## CdNi2F6 [P-31m]
r2SCAN+U results
theoretical band gap Eg: 4.2 eV

## GaSbO4 [Cmmm], mobile electrons
HSE06 with spin–orbit coupling results
absolute Seebeck coefficient S(T = 300 K) at doping level N = 1e+18 cm⁻³: -319 μV/K
absolute Seebeck coefficient S(T = 300 K) at doping level N = 1e+19 cm⁻³: -140 μV/K
absolute Seebeck coefficient S(T = 300 K) at doping level N = 1e+20 cm⁻³: -37 μV/K

## ordered CdS0.5Te0.5 [R-3m], at 2 GPa
LDA results
lowest optical phonon frequency at Γ (imaginary shown as negative): 76.44 1/cm

## C16H14N2O [P21/m]
r2SCAN+rVV10 results
energy separation between the two highest valence bands: 0.45 eV

## ScPd2Sn2 [Pmmn]
r²SCAN results
elastic tensor component C44: 19.8 GPa
elastic tensor component C55: 38.7 GPa
elastic tensor component C66: 25.8 GPa

## Ba3SrIr2O9 [C2/c], neutral Ir vacancy, Ir-rich
r²SCAN results
unrelaxed E_form: 8.09 eV

## ordered ZrS1.5Se0.5, Cl_S (site 1 of 3) in a sheet, 1 in 18
HSE06 results
workfunction: 5.2 eV

## alpha-FeP4 [P21/c]
r²SCAN results
Frohlich constant for electrons: 0.167
polaron binding energy E_pol (electron): 7.8 meV
polaron effective mass m*p (electron): 0.64 m_0
Fröhlich α (holes): 0.225
binding energy of the hole polaron: 10 meV
polaronic hole mass: 1.1 m_0

## MgSiO3 [R32], at 4 GPa
r²SCAN results
remark: without LO-TO splitting
ω_max(Γ): 855 1/cm
measured: MgSiO3 (R-3) at ambient pressure: highest zone-centre phonon = 802 cm⁻¹ (powder, 293 K, Raman spectroscopy)

## YCo3C [Pm-3m]
r²SCAN results
logarithmic derivative of the magnetic moment with respect to volume: 1.62
bulk modulus under hydrostatic loading: 156 GPa

## Mg2V3O8 [P63mc], on the lattice of Mg2Mo3O8
r²SCAN results
remark: doubtful: the cells may differ in a second way, such as a distortion that only some of them made, so their differences needn't come from the stated change
lowest optical phonon frequency at Γ (imaginary shown as negative): -859.6 1/cm

## MnAu3In [P21/m]
r²SCAN results
electric field gradient Vzz at Mn: -1.13 ×10²¹ V/m²
ηQ(Mn): 0.04
magnitude of the Mn quadrupole coupling constant: 9.02 MHz
maximum manganese nuclear quadrupole resonance (NQR) frequency: 2.71 MHz
electric field gradient Vzz at In: -1.08 ×10²¹ V/m²
ηQ(In): 0.34

## ordered Sr0.5Ca0.5As [P-62m]
r2SCAN with spin–orbit coupling results
remark: The undoped crystal's own electrons and holes change the coefficient by 10 μV/K or more up to 10¹⁸ per cm³ at 300 K, up to 10¹⁹ at 600 K and up to 10²⁰ at 900 K, and the second set's often at heavier doping and lower temperature too. Those values, of which some even have their sign reversed, hang on the gap, and on giving electrons and holes the same relaxation time. r2SCAN usually makes a gap too narrow. HSE06 gives these bands a gap of 0.57 eV
ratio of a-axis electrical conductivity to relaxation time at 300 K without doping: 0.0068 ×10¹⁸ per Ω m s
ratio of a-axis electrical conductivity to relaxation time at 600 K without doping: 0.24 ×10¹⁸ per Ω m s
ratio of a-axis electrical conductivity to relaxation time at 900 K without doping: 0.92 ×10¹⁸ per Ω m s
intrinsic c-axis conductivity per unit relaxation time (σc/τ) at T = 300 K: 0.055 ×10¹⁸ per Ω m s
intrinsic c-axis conductivity per unit relaxation time (σc/τ) at T = 600 K: 2.0 ×10¹⁸ per Ω m s
intrinsic c-axis conductivity per unit relaxation time (σc/τ) at T = 900 K: 8.4 ×10¹⁸ per Ω m s

## Zr2Co12P7 [P-6], (11-20) face, top layer Zr (out of Zr2P), then CoP and P
r²SCAN results
workfunction: 3.8 eV

## URu3B2 [P6/mmm]
r²SCAN results
Im ε_inter at ħω = 0.5 eV: 36
Im ε_inter at ħω = 0.75 eV: 44
Im ε_inter at ħω = 1 eV: 40
Im ε_inter at ħω = 1.25 eV: 43
Im ε_inter at ħω = 1.5 eV: 31
Im ε_inter at ħω = 2 eV: 28

## LaClAt2 [R3m]
HSE06+D3 results
theoretical lowest direct band-gap energy E_dir: 2.992 eV
harmonic mean of the directional hole effective masses: 0.543 m_0